formula & symmetry & theory & result & experiment \\
\hline
Cr3(PO4)4 & Cccm & r2SCAN+U+rVV10 & energy above hull 141 meV/atom; states at Fermi level 0.31 per eV per atom; unenhanced Sommerfeld coefficient 16.6 mJ/(mol K²); density 2.86 g/cm³ & - \\
tetragonal Al1 Cu3 & P4/mmm, #123 & r2SCAN & energy above hull 52 meV/atom; cohesive energy 3.97 eV/atom; states at Fermi level 0.27 per eV per atom; unenhanced Sommerfeld coefficient 2.52 mJ/(mol K²); density 7.45 g/cm³ & - \\
CaFeO2 & P-421m & r2SCAN+U & volume at 300 K 12.96 Å³/atom; density at 300 K 4.10 g/cm³; static bulk modulus 98 GPa; bulk modulus at 0 K 97 GPa; bulk modulus at 300 K 96 GPa; heat capacity at constant pressure at 300 K 83.6 J/(mol K) & CaFeO2 (P4/mmm): volume = 12.69 Å³/atom (diffraction) \\
cubic aluminum (Al) & Fm$\bar{3}$m, #225 & r2SCAN & isochoric heat capacity (50 K) 2.7 J/(mol K); isochoric heat capacity (100 K) 11.2 J/(mol K); isochoric heat capacity (200 K) 19.8 J/(mol K); isochoric heat capacity (298 K) 22.4 J/(mol K); isochoric heat capacity (600 K) 24.3 J/(mol K); isochoric heat capacity (1000 K) 24.7 J/(mol K) & heat capacity = 24.2 J/(mol K) (fcc, 298 K) \\